FeRhAl₂ in #129
functional: r2SCAN+DMFT at 600 K with a fixed double counting
proportion of states on the magnetic ions at the poorer edge of the DMFT band gap, defined as 0 if the gap is absent or set by a broad band: 0.00 %

MgFe3Rh4 in R-3m
functional: r2SCAN
magnetization: 1.46 T
spin polarisation at the Fermi level: -46 %

SrMg₄Cu in #51
functional: r2SCAN
unscreened Drude plasma energy: 4.62 eV
lowest principal unscreened plasma frequency: 3.26 eV
energy of the lowest-lying plasmon: 10.22 eV
−ε1/ε2 at 633 nm: 0.92
solar energy absorption of an opaque layer: 24 %
daylight transmittance of a 10 nm film: 27 %

VRuPt₂ in #123
functional: PBEsol
wavenumber of the lowest-lying optical phonon at the Brillouin zone centre (negative if imaginary): 97.33 1/cm

Mg₃HgS₂Te₂ in #156
functional: PET-OMat-S (machine-learned potential)
wavenumber of the lowest-lying optical phonon at the Brillouin zone centre (negative if imaginary): 23.49 1/cm

Bi₄GeTe₇ in #164, after r2SCAN+rVV10 structural relaxation
functional: HISS
calculated lowest direct bandgap: 1.10 eV
experiment: band gap 0.17 eV (layered, alternating Bi2Te3 quintuple and GeBi2Te4 septuple layers, PbBi4Te7 type, single crystal, 23 K, ARPES)

NaTl2PaSe4 in P2/m
functional: r2SCAN+rVV10
mean net atomic charge of Na from Bader analysis: 0.85 e
mean net atomic charge of Tl from Bader analysis: 0.56 e
mean net atomic charge of Pa from Bader analysis: 2.13 e
mean net atomic charge of Se from Bader analysis: -1.03 e

HfMoSi in #69
functional: PBEsol+DMFT
maximum PM-phase persistent d-shell moment: 0.122 Bohr magnetons
maximum equal-time d-shell moment: 1.777 Bohr magnetons
mass enhancement factor: 1.081

Ca2STe in R-3m
functional: HSE06
cell volume per atom: 28 A^3/atom

CsPuSe₂ in #166
functional: r2SCAN+rVV10 shifted to the HSE06 gap
long-wavelength limit of the optical refractive index n∞: 2.27
high-frequency dielectric constant: 5.16
RI at 589 nm: 2.49
optical anisotropy Δn in the long-wavelength limit: 0.212
birefringence at 589 nm: 0.407
threshold energy for direct absorption of 1 per micrometer: 2.28 eV

Ni₅Rh₃ in #119
functional: r2SCAN
bulk modulus K: 227 GPa

Ba₃V₂O₇ in #139, migration of the O vacancy, ion charge: -2, path: the easiest
functional: r2SCAN+U on a learned potential's paths
diffusion barrier: 0.82 eV

Ba₂AlTaO₆ in #225
functional: r2SCAN+D3(BJ)-ATM
cell volume per atom: 13 A^3/atom

HfZrO4 in I41/a
functional: r2SCAN
cell volume per atom: 11 A^3/atom

LaWB₄ in #55
functional: r2SCAN
remark: with spin-orbit coupling
E_hull (compound itself excluded from the hull): 41 meV atom⁻¹

LiMg₂ReH₆ in #166
functional: r2SCAN
E_hull: 62 meV atom⁻¹
E_coh: 2.92 eV atom⁻¹
density: 4.23 g/cm³
SOC-corrected formation energy: -0.259 eV atom⁻¹

Cs₃ICl₂ in #164
functional: HSE06
calculated lowest direct bandgap: 4.99 eV
calculated Eg^SOC: 4.66 eV
calculated minimum direct band gap with spin-orbit coupling: 4.66 eV

ScIr₄Ga₃ in #123, 193Ir Mössbauer spectrum
functional: r2SCAN
Ir Mössbauer isomer shift with respect to iridium metal: -0.75 mm/s

Sr₂ZnBiAs in #11
functional: r2SCAN+rVV10
maximum phonon frequency: 277 1/cm
maximum longitudinal phonon frequency at the Gamma point: 277 1/cm
centroid of the phonon DOS: 111 1/cm
Debye characteristic temperature from the first moment of the phonon spectrum: 213 K
widest gap in the phonon density of states: 77 1/cm
phonon zero-point energy EZP: 20.7 meV atom⁻¹

Ca₃As₂P in #189
functional: r2SCAN+rVV10 shifted to the HSE06 gap
ordinary index no at 589 nm (E ⊥ c): 2.86
nc(589 nm): 4.94

calcium chloride (100) (Pnnm) on top of lithium niobate (112̄0) (R3c)
functional: r2SCAN+rVV10 with HSE06 band edges
valence band offset ΔEv (positive if lower in LiNbO₃): 0.732 eV
conduction band offset ΔEc (positive if lower in LiNbO₃): 2.74 eV

Fe₂Zn₁₁ in #217
functional: r2SCAN+SOC
mL(Fe) with spins along the a direction: 0.058 Bohr magnetons

C₅H₅F₅O₂Zn in #2
functional: r2SCAN+rVV10
O 2p orbital occupancy per atom: 4.7
mean energy of the filled oxygen 2p states measured from the valence band edge: -5.07 eV
F 2p orbital occupancy per atom: 5.1
mean energy of the filled fluorine 2p states measured from the valence band edge: -6.58 eV

CaNiGa3Ge in I4mm
functional: r2SCAN
calculated Eg: 0.0 eV

Mg₆Pd₅Sn in #71, (001) surface, slab thickness = 13.3 Å
functional: HISS
work function φ: 4.0 eV

ScTi2Co3 in P4/mmm, (101) surface, 11.3 Å film
functional: vdW-DF2
density of electronic states g(E) within roughly 0.2 eV on either side of the Fermi level: 1.058 states/eV per atom
maximum atom-resolved spin moment: 0.799 Bohr magnetons

Sr₃Ga₃SbSi₂O₁₄ in #150, F replacing O, defect at 2d (1/3, 2/3, 0.78), optimal synthesis conditions for its formation
functional: r2SCAN with HSE06 band edges
E_form (EF at midgap): 0.24 eV

double perovskite La₂MgSnO₆
functional: r2SCAN
calculated Eg: 4.8 eV

Ba₂La₂Se₅ in #64, (201) surface, La-terminated, with BaSe₂ beneath
functional: r2SCAN+rVV10
E_surf: 0.7 J m⁻²

Nb5Ga2C3 in R-3m
functional: PET-OMat-S (machine-learned potential)
bulk modulus K: 186 GPa

Ag₂Au₃ in #83
functional: r2SCAN
σ_abs/V for a small spherical nanoparticle in water at λ = 400–700 nm: 35 μm²/μm³
σ_abs/V for a small spherical nanoparticle in water at λ = 700–1350 nm: 0.83 μm²/μm³

Fe₆Si in #166, (101̄1) surface, terminated by a half layer of Si, with Fe beneath
functional: r2SCAN
local magnetic moment of the topmost Fe atoms: 3.01 Bohr magnetons